DFT results

Compound; Symmetry; Case; observed; Theory; Remark; Result
Ni-Ag-In compound Ni5Ag3In4; P3m1; -; -; r2SCAN; -; "a-axis lattice constant 4.394 Å; c-axis length 11.09 Å; crystal density 9.638 g/cm^3; average nearest-neighbor distance 2.642 Å"
cuprite Cu2O (110)/rhombohedral TlBiS2 (10-14) interface; -; -; -; r²SCAN+rVV10; -; shortest nearest-neighbour distance across the interface 2.13 Å
YMgSi; Pnma; -; -; r2SCAN; -; electronic density of states at the Fermi level N(EF) 0.49 per eV per atom
Nb5Si4 (niobium silicide); P41212; -; -; r2SCAN; -; "average Bader volume of Nb 14.7 Å³; average Bader volume of Si 17.2 Å³"
HfAgKSeS2; P21/m; -; -; r²SCAN shifted to the HSE06 gap; -; "long-wavelength refractive index 2.51; electronic dielectric constant 6.32; index of refraction at 589 nm 2.77; static electronic birefringence 0.263; birefringence at 589 nm 0.373; direct absorption edge (α = 1 μm⁻¹) 2.25 eV"
C10H6Br2; Pnma; -; -; r²SCAN+rVV10; -; "average Bader volume of C 10.9 Å³; average Bader volume of H 6.4 Å³; average Bader volume of Br 36.5 Å³"
Mg3ZnTe4; P-43m; -; -; DD-RSH-CAM with spin-orbit coupling; -; theoretical DD-RSH-CAM minimum direct gap minus fundamental gap 0.00 eV
CdAg2VS4 (cadmium silver vanadium sulfide); I-4; -; -; AM05; doubtful: it includes the strain energy of another functional's geometry; E_form -0.37 eV per atom
tetragonal InGaSb2 (100) [zincblende (110)]/γ-AgI (110); -; -; -; r²SCAN+rVV10 with HSE06 band edges; not checked against measurements; "valence band offset (InGaSb2 relative to AgI) 1.18 eV; conduction band offset (InGaSb2 relative to AgI) -0.98 eV"
TbWB4 (terbium tungsten boride); Pbam; -; -; r2SCAN; -; "stiffness coefficient c44 220 GPa; stiffness coefficient c55 217 GPa; stiffness coefficient c66 220 GPa"
film of face-centered cubic Ag (111) on orthorhombic SrH2 (001); -; -; -; r²SCAN+rVV10 with HSE06 band edges; this method failed a lab check: a barrier's change between two metals on one substrate; "n-type Schottky barrier height 1.29 eV; p-type Schottky barrier height 2.92 eV"
Ba-Zn-In compound Ba3ZnIn4; Pmmn; -; -; r2SCAN; -; bulk resistivity times mean free path along the axis where the product is largest 109 ×10⁻¹⁶ Ω m²
Sn3S4; C2/m; -; -; r²SCAN+rVV10; -; specific isochoric heat capacity cv at T = 298 K 0.338 J/(g K)
C20H8N2S4; P21/c; at 1 GPa; C20H8N2S4 (P21/c) at ambient pressure: volume 11.75 Å³/atom (173 K, diffraction); rVV10; -; volume 10.9 Å³ per atom
zinc telluride; -; complex formed by a H interstitial defect and the Zn vacancy; -; HSE06; shallow levels aren't counted; maximum stable defect charge q 0 e
Ca2BiMnO6 (calcium bismuth manganese oxide); C2/m; -; -; r²SCAN+U; -; "effective mass of holes at 17° to the bc-plane normal 1.8 mₑ; hole effective mass along [010] 2.3 mₑ; effective mass of holes at 17° to the c-axis 5.1 mₑ"